{"formula": "ZnO", "sg": "P63/mmc", "xc": "r²SCAN", "volume [Å³/atom]": 9.8, "experiment": "ZnO (P63mc): volume = 11.90 Å³/atom (293 K, diffraction)"}
{"formula": "Cd(C₂H₆OS)₂(SCN)₂", "sg": "P1̄", "case": "electron carriers", "xc": "HSE06 + SOC", "Seebeck coefficient at 600 K (doping 1e+18 per cm³) [μV/K]": -740, "Seebeck coefficient at 600 K (doping 1e+19 per cm³) [μV/K]": -542, "Seebeck coefficient at 600 K (doping 1e+20 per cm³) [μV/K]": -344, "Seebeck coefficient at 600 K (doping 1e+21 per cm³) [μV/K]": -145}
{"formula": "Y8IrAg2", "sg": "C2/m", "xc": "r²SCAN", "net spin moment (with spin-orbit coupling) [μB per formula unit]": 1.02}
{"formula": "LaBi2Sb2", "sg": "Cmcm", "case": "(010) surface, 13.7 Å film", "xc": "r²SCAN", "remark": "doubtful: it includes the strain energy of another functional's geometry", "surface energy [J/m2]": 0.29}
{"formula": "Sr2PdO3", "sg": "Immm", "xc": "r²SCAN", "shear modulus [GPa]": 63.0, "Young's modulus [GPa]": 159, "Poisson ratio": 0.26, "density [g/cm³]": 6.05, "hydrostatic bulk modulus [GPa]": 105, "universal anisotropy index": 0.98, "experiment": "density = 6.06 g/cm³ (X-ray density, X-ray powder diffraction)"}
{"formula": "Li₂MgSiS₄", "sg": "I4̄", "case": "(001) biaxial strain, ε = +2%", "xc": "r²SCAN", "computed band gap [eV]": 3.82}
{"formula": "Zr2Co3Ga4", "sg": "Fmmm", "xc": "r²SCAN", "net moment [μB/atom]": 0.00}
{"formula": "a-Sn₀.₅₄Ga₀.₃₇Si₀.₀₉O₁.₈₁", "xc": "r2SCAN+rVV10", "remark": "a learned potential made the glass", "density [g/cm³]": 5.817, "Young's modulus [GPa]": 124.979, "mean coordination of the cations": 5.302, "mean bond length [Å]": 1.984, "formation energy [eV/atom]": -1.925}
{"formula": "cobalt metaborate (CoB₂O₄)", "sg": "C2/c", "case": "600 K", "xc": "r2SCAN+U", "cubic forces at classical thermal displacements percent of harmonic": 16, "four phonon percent of heat carrying phonons scattering": 12, "tunnelling percent of conductivity": 11}
{"formula": "BaLa₂In₃", "sg": "P4/mmm", "xc": "r²SCAN", "electrons per atom (filled shells, Ba 5p)": 5.9, "band centre from the Fermi level (filled shells, Ba 5p) [eV]": -14.14, "electrons per atom (filled shells, La 5d)": 2.2, "band centre from the Fermi level (filled shells, La 5d) [eV]": -1.83, "electrons per atom (filled shells, La 4f)": 0.1, "band centre from the Fermi level (filled shells, La 4f) [eV]": -0.95}
{"formula": "Sr₄InSn₃", "sg": "Pmm2", "xc": "r²SCAN", "reflectance (450 nm) [%]": 46, "reflectance (550 nm) [%]": 48, "reflectance (633 nm) [%]": 42, "reflectance (650 nm) [%]": 41}
{"formula": "FeCo₂Ga₄", "sg": "I4/mmm", "xc": "r²SCAN", "permittivity at 633 nm (ε2)": 16}
{"formula": "Ba₂CePuO₆", "sg": "Fm3̄m", "xc": "HSE06", "computed band gap [eV]": 2.70}
{"formula": "BaMgCu₂", "sg": "P6₃/mmc", "xc": "r²SCAN", "interband ε2 (3 eV)": 6.3, "interband ε2 (5 eV)": 3.1}
{"formula": "cesium iodate (CsIO₃)", "sg": "Pmn2₁", "xc": "r2SCAN shifted to the HSE06 gap", "onset of direct absorption at 1 per μm [eV]": 4.27, "computed onset above band gap [eV]": 0.04, "onset of direct absorption at 10 per μm [eV]": 4.83, "direct absorption at 589 nm [per μm]": 0.00, "efficiency of an ideal solar cell 0.5 μm thick by direct absorption [%]": 0.0}
{"formula": "Tl2OsBr6", "sg": "I4/mmm", "xc": "r2SCAN+rVV10", "nearest neighbours (Os–Br) [Å]": 2.45, "nearest neighbours (Tl–Br) [Å]": 3.56}
{"formula": "ordered Hg₀.₅Cd₀.₅Te₀.₅Se₀.₅", "sg": "R3m", "case": "mobile holes (h⁺)", "xc": "r2SCAN + SOC", "remark": "The undoped crystal's own electrons and holes change the coefficient by 10 μV/K or more up to 10¹⁹ per cm³ at 300 K, up to 10¹⁹ at 600 K and up to 10²⁰ at 900 K, and the second set's often at heavier doping and lower temperature too. Those values, of which some even have their sign reversed, hang on the overlap, and on giving electrons and holes the same relaxation time. r2SCAN can close a real gap. HSE06 gives these bands a gap of 0.10 eV", "Seebeck coefficient at 900 K (doping 1e+18 per cm³) [μV/K]": -35, "Seebeck coefficient at 900 K (doping 1e+19 per cm³) [μV/K]": 15, "Seebeck coefficient at 900 K (doping 1e+20 per cm³) [μV/K]": 152, "Seebeck coefficient at 900 K (doping 1e+21 per cm³) [μV/K]": 73}
{"formula": "Cu3VSe4", "sg": "P-43m", "xc": "r²SCAN", "largest Pockels coefficient [pm/V]": 0.21, "largest n3r [pm/V]": 4.52, "largest n3r over the permittivity along the field [pm/V]": 0.56, "refractive index": 2.78}
{"formula": "MgLa₂SiS₆", "sg": "R3̄", "xc": "r²SCAN", "mean electron mass [m_e]": 0.82}
{"formula": "GaN/a-Sc₀.₇Nb₀.₃O₁.₈ interface", "xc": "r²SCAN", "remark": "a learned potential made the glass", "insulator density [g/cm³]": 3.78, "insulator's optical permittivity": 3.98}
{"formula": "CrPt₆Al", "sg": "P4/mmm", "case": "in the CrPt₆In lattice", "xc": "OFR2", "net moment [μB/atom]": 0.35}
{"formula": "Al3Y", "sg": "Pm-3m", "case": "on the lattice of Mg3Y", "xc": "HSE06", "computed band gap [eV]": 0.00}
{"formula": "Ta₆Mo₅Fe", "sg": "Immm", "xc": "r²SCAN", "largest spin moment within a sphere [μB]": 1.64}
{"formula": "Y₃ScO₆", "sg": "Cmc2₁", "case": "300 K", "xc": "r²SCAN", "lattice thermal conductivity within one 100 nm grain (a) [W/(m K)]": 3.0, "lattice thermal conductivity within one 100 nm grain (b) [W/(m K)]": 2.6, "lattice thermal conductivity within one 100 nm grain (c) [W/(m K)]": 4.0}